Computed values

compound & symmetry & system & theory & remark & result & observed \\
\hline
wurtzite AlN & P63mc & +2.4% biaxial strain in the (0001) plane & GW (G0W0@PBE) & - & computed bandgap energy 5.21 eV & unstrained AlN (wurtzite, P63mc): band gap 6.2 eV (298 K) \\
NaTlCl3 & R3 & - & r²SCAN & - & ε$_{elec}$ from r2SCAN 3.28 & - \\
Al$_{2}$B$_{2}$PN$_{3}$ & Fmm2, orthorhombic & - & r²SCAN+D3(BJ) & - & volume 9.7 Å³/atom & - \\
PbFCl-type LaSF & - & (001) biaxial strain, ε = -1.5% & PBEsol & - & lowest q = 0 optical phonon frequency ν$_{opt}$ (minus sign if imaginary) 90.94 cm^-1; average κ$_{L}$ at room temperature 5.717 W/(m·K); κ$_{ph}$(300 K) perpendicular to the c axis 6.056 W/(m·K); c-axis κ$_{lat}$ at room temperature 5.038 W/(m·K); κ$_{l}$,avg (300 K, no isotope scattering) 5.725 W/(m·K) & - \\
KZn4Sb3O12 & R3 & - & r²SCAN & - & hydrostatic piezoelectric coefficient d$_{h}$ 0.3 pC/N; lowest principal piezoelectric d coefficient (E ∥ polar axis) -0.5 pC/N; maximum shear-mode piezoelectric charge coefficient 9.0 pC/N; maximum thickness-shear electromechanical coupling coefficient k² 2.7 % & - \\
Li4MgInSn4 & P4/mmm & - & r²SCAN & - & phonon-limited electrical resistivity at room temperature in the lowest-resistivity direction 9.27 μΩ·cm; ratio of the resistivity along the least conductive direction to that along the most conductive 2.79; phonon contribution to the resistivity at 77 K (Ziman formula, r2SCAN meta-GGA) 2.33 μΩ·cm; phonon-limited temperature coefficient of resistivity α (r2SCAN, 300 K) 0.35 % per K; Drude relaxation time at room temperature (r2SCAN) 7.2 fs; r2SCAN plasma frequency 7.57 eV & - \\
EuNi$_{2}$Ir$_{3}$ & P6/mmm, hexagonal & - & r²SCAN & - & G-modulus 93 GPa; Young's modulus of elasticity 242 GPa & - \\
rocksalt KF & - & (001) biaxial strain, ε = +2% & PBEsol & without LO-TO splitting & ω$_{max}$(Γ) 198 cm^-1 & unstrained KF (Fm-3m): highest zone-centre phonon 185.8 cm⁻¹ \\
AlAs & - & +1.5% uniaxial deformation along [001] & LAK & - & lowest q = 0 optical phonon frequency ν$_{opt}$ (minus sign if imaginary) 359.8 cm^-1 & - \\
RbBO2 & Fd-3m & - & r²SCAN & - & ε$_{s}$ 15.7 & - \\
TiBF & P$\bar{3}$m1, trigonal & - & r²SCAN+rVV10 & - & density 4.24 g/cm³; energy above the lowest-energy combination of other phases 76 meV per atom; atomisation energy per atom 6.17 eV/atom; DOS(E$_{F}$) 0.27 per eV per atom & - \\
fluorite-type CoSi$_{2}$ & - & -0.75% uniaxial deformation along [001] & PET-MAD-S 1.6 (machine-learned potential) & - & lowest q = 0 optical phonon frequency ν$_{opt}$ (minus sign if imaginary) 302.9 cm^-1 & - \\
MgVO2 & P-3m1 & - & r²SCAN+rVV10 & - & density 4.68 g/cm³; atomisation energy per atom 5.75 eV/atom & - \\
NaGe$_{2}$ & I4$_{1}$/amd, tetragonal & - & r²SCAN & - & density 3.88 g/cm³; atomisation energy per atom 2.92 eV/atom; DOS(E$_{F}$) 0.333 per eV per atom & - \\
(101)-oriented CaPdAs surface & Pnma, orthorhombic & - & r²SCAN & - & work function φ 2.85 eV & - \\
NbCuRhAl & P4mm, tetragonal & - & PET-OMat-S (machine-learned potential) & - & B$_{0}$ 167 GPa & - \\
Sn$_{2}$ClF$_{3}$ & P2$_{1}$3, cubic & - & r²SCAN with independent particles and HSE06's gap, where absorption reaches 1 per μm & - & absorption onset (α = 1 μm⁻¹) 4.58 eV & - \\
KTlSe2 & I-4m2 & - & r²SCAN+rVV10 & - & volume 29.9 Å³/atom & - \\
(100)-oriented orthorhombic NiGe surface & - & film thickness 7.9 Å & LDA & - & density of states N(E) averaged over approximately E$_{F}$ ± 0.2 eV 0.529 states/eV per atom & - \\
(010)-oriented HfTa$_{3}$ surface & Cmmm, orthorhombic & film thickness 4.7 Å & PBEsol & - & computed bandgap energy 0.00 eV & - \\
AgMnCl$_{3}$ & P6$_{3}$22, hexagonal & - & r²SCAN+rVV10 & - & largest altermagnetic splitting between spin-up and spin-down bands 0.31 eV; avg. altermagnetic splitting ΔE$_{avg}$ 0.053 eV; energy of the lowest non-altermagnetic order relative to the lowest altermagnetic order 12.1 meV per magnetic atom & - \\
AgNiF$_{3}$ & R$\bar{3}$, rhombohedral & - & r²SCAN+U & - & volume 13.5 Å³/atom & - \\
NiTcO$_{3}$ & R3c, rhombohedral & transition: Néel & PBE force theorem, Monte Carlo & - & T_N (magnetic force theorem) 570 K & - \\
BaHgS$_{2}$ & Cmc2$_{1}$, orthorhombic & - & HSE06 & - & computed minimum vertical gap between the valence and conduction bands 1.99 eV & - \\
Sr$_{2}$MgTeO$_{6}$ & I4/m, tetragonal & - & PBE & - & heat of formation -2.27 eV/atom & - \\
CsLaPt$_{4}$ & R$\bar{3}$m, rhombohedral & - & r²SCAN+rVV10 & - & density 13.94 g/cm³; energy above the lowest-energy combination of other phases 72 meV per atom; atomisation energy per atom 5.58 eV/atom; DOS(E$_{F}$) 0.49 per eV per atom & - \\
K$_{2}$Ba$_{2}$W$_{3}$O$_{12}$ & P1, triclinic & - & PBEsol & - & density 4.72 g/cm³ & - \\
ordered Sc$_{0.25}$In$_{0.25}$Al$_{0.5}$N & I$\bar{4}$2m, tetragonal & - & PBE & - & density 4.370 g/cm³; nearest-neighbor distance averaged over all atoms 1.985 Å & - \\
Na$_{3}$CaMnO$_{5}$ & P1, triclinic & - & r²SCAN & - & density 3.36 g/cm³; atomisation energy per atom 4.29 eV/atom & - \\
MoCl$_{2}$ & C2/m, monoclinic & - & r²SCAN+U+rVV10 & - & density 3.50 g/cm³ & MoCl2 (Cmce): density 3.714 g/cm³ \\
Hf$_{7}$O$_{4}$N$_{6}$Cl$_{2}$ & P$\bar{3}$m1, trigonal & - & PBE & - & volume 14.1 Å³/atom & - \\
Al$_{3}$Ge$_{5}$Si$_{2}$As$_{2}$ & Pmm2, orthorhombic & - & r²SCAN & - & magnetic moment per atom 0.00 μB/atom & - \\